DFT results

In the lab, NSc (Fm-3m) shows a bulk modulus of 221 GPa (powder, synchrotron XRD in a diamond anvil cell to 53.9 GPa). When h-NSc (space group P63/mmc, no. 194) is calculated with PET-OMAD-S (machine-learned potential), the bulk elastic modulus is 163 GPa.

When tantalum osmium iridium boride (Ta3Os4IrB2) (space group P4/mbm, no. 127) is calculated with DFT-PBE, the cell volume per atom is 13.8 Å³/atom.

We ran DFT-HSE06 on AsRbSe2 (space group C2/m, no. 12) and found that its formation energy is -0.62 eV/atom.

When ordered Ta0.6Nb0.4N (space group Cm, no. 8) is calculated with SCAN, the calculated VBM–CBM gap is 0.00 eV.

We ran r2SCAN with spin-orbit coupling on silver bismuth sulfide (AgBiS2) (space group Fd-3m, no. 227) and found that its VB-edge spin splitting Δ_v from r2SCAN is 0.000 meV, its α_R (VBM, r2SCAN) is 0.00 eV Å, its CBM spin splitting (r2SCAN) is 0.000 meV, its r2SCAN Rashba coefficient α_R at the CBM is 0.00 eV Å and its r2SCAN VBM valley splitting is 0.000 meV.

When lithium magnesium fluoride (LiMgF3) (space group Imm2, no. 44) is calculated with DFT-HSE06, the calculated VBM–CBM gap is 9.42 eV.

We ran DFT-PBEsol on Al2GeMgN4 (space group I-4, no. 82) (lattice parameters set to MgGa2GeN4 values) and found that its average nearest-neighbor distance is 1.933 angstrom and its avg. NN distance at the Al site (4 neighbors) is 1.925 angstrom.

We ran DFT-PBE on lanthanum rhodium iodide (La2RhI2) (space group R-3m, no. 166) and found that its ρ_calc is 5.54 g/cc, its energy relative to the most stable decomposition products is 0 meV atom⁻¹, its atomisation energy per atom is 4.52 eV/atom and its DOS at E_F is 0.65 per eV per atom.